DFT results

Calculations on Y3Cu4Si2 (space group P-62m) with r2SCAN yield a DOS at E_F of 0.48 per eV per atom.
Calculations on Bi4SeS5 (space group C2/m) with r2SCAN+rVV10 yield a 44 component of the elastic stiffness tensor in Voigt notation of 33.8 GPa, a 55 component of the elastic stiffness tensor in Voigt notation of 12.8 GPa, a 66 component of the elastic stiffness tensor in Voigt notation of 18.5 GPa, a 15 component of the elastic stiffness tensor in Voigt notation of -5.3 GPa, a 25 component of the elastic stiffness tensor in Voigt notation of -9.9 GPa and a 35 component of the elastic stiffness tensor in Voigt notation of -13.6 GPa.
Calculations on CsCrGe2Cl8 (space group P-3) with r2SCAN+U+rVV10 yield an average partial charge on cesium by Bader partitioning of 0.89 e, an average partial charge on chromium by Bader partitioning of 1.65 e, an average partial charge on germanium by Bader partitioning of 1.19 e and an average partial charge on chlorine by Bader partitioning of -0.62 e.
With HSE06, we obtain for Nb2O5 (space group P1) a calculated min. direct gap of 3.47 eV and a calculated band gap with SOC of 3.04 eV. In the lab, Nb2O5 (orthorhombic T-phase, Pbam) shows a band gap of 3.42 eV (powder, UV-vis spectroscopy). In the lab, Nb2O5 (phase not stated) shows a band gap of 3.4 eV (approximate).
Calculations on InSb2S4Cl (space group C2/m) with r2SCAN+rVV10 yield a band gap pressure coefficient of -30.6 meV/GPa, a calculated band gap volume deformation potential of 1.00 eV, a calculated V(∂E_g^dir/∂V) of 0.41 eV and a bulk modulus under hydrostatic loading of 32.5 GPa.
Calculations on YHf2Ir2 (space group I4/mmm) with r2SCAN (remark: metallic, and in good metals electrons carry most of the heat) yield a K/G of 4.19, a v_l of 3.92 km s⁻¹, a sound velocity v_T (shear mode) of 1.67 km s⁻¹, a mean sound speed of 1.89 km s⁻¹, a characteristic Debye temperature Θ of 201 K and an amorphous limit of the lattice thermal conductivity of 0.52 W m-1 K-1.
With r2SCAN+rVV10, we obtain for Ga3ThBr7 (space group Cm) a nearest-neighbour bond length d(Ga–Br) of 2.73 Å and a nearest-neighbour bond length d(Th–Br) of 2.88 Å.
With r2SCAN, we obtain for Tb2Ni2Sn (space group Immm) a 11 component of the elastic stiffness tensor in Voigt notation of 148 GPa, a 12 component of the elastic stiffness tensor in Voigt notation of 87.2 GPa, a 13 component of the elastic stiffness tensor in Voigt notation of 89.4 GPa, a 22 component of the elastic stiffness tensor in Voigt notation of 134 GPa, a 23 component of the elastic stiffness tensor in Voigt notation of 65.9 GPa and a 33 component of the elastic stiffness tensor in Voigt notation of 119 GPa.